Simulation summary

Calculations on orthorhombic Na2PtSe2 (010) (space group Cmc21) (terminated by Se over Na) with DFT (r2SCAN) yield a computed gap at face of 0.62 eV. Calculations on orthorhombic MnCo2B4 (space group Immm) with DFT (r2SCAN) yield a bulk modulus of 265 GPa. With r²SCAN+U, we obtain for CaTi2O4-type MgCr2O4 a spin moment of Cr of 2.38 μB. Measurements on MgCr2O4 (I41/amd) find an ordered moment of 2.08 μB (for Cr, neutron diffraction). Calculations on monoclinic Al4TiO8 (space group C2/m) with DFT (r2SCAN) yield a mean electron effective mass of 2.30 electron masses. Calculations on trigonal NbWCo6 (space group P-3m1) (lattice parameters set to NbWIr6 values) with DFT (r2SCAN) yield a density of states within about 0.4 eV of the Fermi level of 1.310 states/eV per atom, a spin polarisation near the Fermi level of -27.81 % and a largest spin moment on one atom of 1.578 μB. Calculations on orthorhombic ScVO3 (space group Pnma) with r²SCAN+U yield a net magnetic moment of 0.00 μB per atom. With hybrid DFT (HSE06), we obtain for monoclinic Ba2CdSbP (space group P21/m) a computed least direct gap of 1.09 eV, a computed band gap with spin-orbit coupling of 0.98 eV and a computed least direct gap with spin-orbit coupling of 1.06 eV. With r²SCAN+rVV10, we obtain for orthorhombic ZrTe5 (space group Cmcm) (absolute temperature 600 K) a frequency below which heat is carried in 100 nm grains (50%) of 39 cm-1 and a frequency below which heat is carried in 100 nm grains (90%) of 103 cm-1. Calculations on BaCaMnSe3 (space group Cmcm) with r²SCAN+rVV10 (remark: elastically unstable) yield an elastic constant (C11) of 84.3 GPa, an elastic constant (C12) of 31.9 GPa, an elastic constant (C13) of 19.0 GPa, an elastic constant (C22) of 64.6 GPa, an elastic constant (C23) of 17.5 GPa and an elastic constant (C33) of 64.5 GPa. Calculations on monolayer PbI2 stacked on monolayer TiNBr with r²SCAN+rVV10 yield a binding energy of 8.98 meV/Å² and a spacing of 3.644 Å. Calculations on orthorhombic NaSr2O (space group Cmme) with DFT (r2SCAN) yield a formation energy of -1.44 eV per atom. With DFT (r2SCAN), we obtain for hexagonal YHfB4 (space group P6/mmm) a computed band gap of 0.00 eV. Calculations on the (010) surface of EuNi5As3 (space group Cmcm) (ending in half a plane of Ni over 2 Ni and 3 As) with DFT (r2SCAN) yield an outer atoms move out from slab middle (Ni) of -0.31 Å. With DFT (r2SCAN), we obtain for monoclinic Ca2PtAg (space group P21/m) a density of 6.53 g/cm³, an energy above competing phases of -1 meV/atom, a cohesive energy of 3.86 eV/atom and a states at Fermi level of 0.35 per eV per atom. With DFT (r2SCAN), we obtain for orthorhombic Y2AgS (space group Cmcm) a resistivity at 300 K (a) of 31 μΩ cm, a resistivity at 300 K (b) of 110 μΩ cm and a resistivity at 300 K (c) of 32 μΩ cm. Calculations on ScZr2InN (space group P4/mmm) with DFT (r2SCAN) yield a quadrupole coupling size (Zr) of 69.9 MHz, a highest NQR line (Zr) of 20.4 MHz, a field gradient Vzz (In) of -1.50 ×10²¹ V/m², a field gradient's asymmetry (In) of 0.00, a quadrupole coupling size (In) of 28.1 MHz and a highest NQR line (In) of 4.68 MHz.